Computed values

formula  symmetry  system  lab value  method  remark  result
C5H8AgBrN2  C2/c  -  -  r²SCAN+rVV10  -  c-axis hole mass mh,c 3.5 m_e
NiGaCr4Se8  F-43m, #216  -  -  DFT (r2SCAN)  -  Ni RMS displacement per axis at 298 K 0.094 Å; Ga RMS displacement per axis at 298 K 0.086 Å; Cr RMS displacement per axis at 298 K 0.082 Å; Se RMS displacement per axis at 298 K 0.083 Å
gamma-CaP2O6  Cc  -  -  hybrid DFT (HSE06)  -  calculated electronic band gap 7.7 eV
Sc2SnO4  Pnma, #62  -  -  an independent-particle absorption spectrum (r²SCAN, shifted to HSE06's gap)  -  refractive index at 589 nm (for photon energies below the direct gap) 2.47; calculated offset of the absorption edge above Eg 0.11 eV; birefringence (λ = 589 nm) 0.218; real part of the complex refractive index at 589 nm 2.47
Cs2NaCo(CN)6 (cesium sodium hexacyanocobaltate(III))  P21/c, #14  -  -  DFT (r2SCAN)  -  average partial charge on cesium by Bader partitioning 0.91 e; average partial charge on sodium by Bader partitioning 0.90 e; average partial charge on cobalt by Bader partitioning 1.01 e; average partial charge on carbon by Bader partitioning 0.85 e; average partial charge on nitrogen by Bader partitioning -1.47 e
La8P4Se3  C2/m, #12  -  -  DFT (PBEsol)  -  average volume per atom 28 Å³ per atom
BaIrO3 (barium iridate)  P63mc, #186  -  BaIrO3 (Pm-3m): volume 13.79 Å³/atom (diffraction)  MACE-MPA-0 (machine-learned potential)  -  average volume per atom 15 Å³ per atom
SrCrF4  I4/mcm  at 300 K  -  r²SCAN+U  -  cutoff frequency for 50% of the phonon heat transport 50 1/cm; cutoff frequency for 90% of the phonon heat transport 155 1/cm
polar orthorhombic zirconium dioxide  -  In_Zr, in the growth regime where the defect forms most readily  -  r²SCAN with HSE06 band edges  further charges may be stable  E_form (EF at midgap) 0.16 eV
Fe3ZnC  Pm-3m  -  -  HISS  -  average volume per atom 13 Å³ per atom
ZnGa2SnN4  I-4  -  -  DFT (PBEsol)  without LO-TO splitting  top zone-centre optical mode 652 1/cm
AlVO4 (aluminium vanadate)  C2/m, #12  300 K  -  DFT (r2SCAN)  -  median phonon MFP for thermal transport 57 nm; median group velocity of heat-carrying phonons 4.5 km/s; median lifetime of heat-carrying phonons 11 ps
Ir2ZrIn  I4/mmm, #139  -  -  DFT (r2SCAN)  -  (1/ρ)(dρ/dT) at 300 K 0.35 % per K; electrical resistivity at 77 K 1.6 uOhm cm; 8 nm wire resistivity at 300 K along the best of three axes 6.1 uOhm cm; current-weighted carrier mean free path ℓ (300 K) 19 nm; Drude lifetime τD at T = 300 K 20 fs; electronic contribution to the thermal conductivity at 300 K (Wiedemann–Franz law) 83 W/(m K)
Tl5Pb  Cmmm  (130) surface  -  DFT (r2SCAN)  -  work function 3.6 eV
CuMg2Cl6  C2/m, #12  -  -  r²SCAN+rVV10  -  heat of formation -1.7 eV atom⁻¹
Ag2BeSnS4  I-4, #82  N_S, in the growth regime where the defect forms most readily  -  r²SCAN with HSE06 band edges  -  ΔEf(q = +1) with the Fermi energy at the VBM 3.99 eV; ΔEf(q = 0) with the Fermi energy at the VBM 3.24 eV; ΔEf(q = -1) with the Fermi energy at the VBM 4.00 eV